tetragonal Rh2ZnGe (P4/mmm, #123) | AM05 (remark: without LO-TO splitting) | highest zone-center phonon: 239 cm⁻¹
monoclinic Cu2SnS3 | PET-MAD, harmonic, on a structure that the potential relaxed and DFT didn't (remark: without LO-TO splitting) | highest zone-center phonon: 350 cm⁻¹
CaSb2O4 (C2/m) | r²SCAN+rVV10 (remark: without LO-TO splitting) | highest zone-center phonon: 753 cm⁻¹
cubic BaZn (Pm-3m, #221) | r2SCAN (remark: without LO-TO splitting) | highest zone-center phonon: 100 cm⁻¹
cubic NbCo4Ag (F-43m, #216) | HSE06 (remark: doubtful: the result may have an error that comes from the set-up or the analysis; without LO-TO splitting) | highest zone-center phonon: 349 cm⁻¹
zircon TbVO4 | r2SCAN (remark: without LO-TO splitting) | highest zone-center phonon: 915 cm⁻¹; vs expt.: highest zone-centre phonon 882 cm⁻¹ (Raman)
monoclinic Ca2AlTaO6 (P21/c, #14) | r2SCAN (remark: without LO-TO splitting) | highest zone-center phonon: 851 cm⁻¹
orthorhombic Ba4Li3AgAs4 (Imm2, #44), at the lattice parameters of Ba4Li3AgP4 | r2SCAN (remark: without LO-TO splitting) | highest zone-center phonon: 398 cm⁻¹
triclinic MnPF (P-1, #2) | r2SCAN (remark: without LO-TO splitting) | highest zone-center phonon: 422 cm⁻¹
hexagonal GaAl2C (P63/mmc, #194) | PBEsol (remark: without LO-TO splitting) | highest zone-center phonon: 612 cm⁻¹
tetragonal ordered AlP0.8As0.2 (I-4, #82) | GFN1-xTB (tight binding) (remark: without LO-TO splitting) | highest zone-center phonon: 398 cm⁻¹
orthorhombic TaW2MoP4 (Pmm2, #25) | PBEsol (remark: without LO-TO splitting) | highest zone-center phonon: 452 cm⁻¹
tetragonal Al2GeS (I-42d, #122), biaxially strained by -1.5% in the (110) plane, cell otherwise fixed | PBEsol (remark: without LO-TO splitting) | highest zone-center phonon: 398 cm⁻¹
rhombohedral Pb2CdSn2S5 (R-3m, #166), ε_biax = -0.75% in the (0001) plane | r2SCAN (remark: without LO-TO splitting) | highest zone-center phonon: 245 cm⁻¹
tetragonal RhPb2 (I4/mcm, #140), at the lattice parameters of RhSn2 | PET-OMAD-S (machine-learned potential) (remark: without LO-TO splitting) | highest zone-center phonon: 220 cm⁻¹
tetragonal TiRu4Al3 (P4/mmm, #123) | PBEsol (remark: without LO-TO splitting) | highest zone-center phonon: 356 cm⁻¹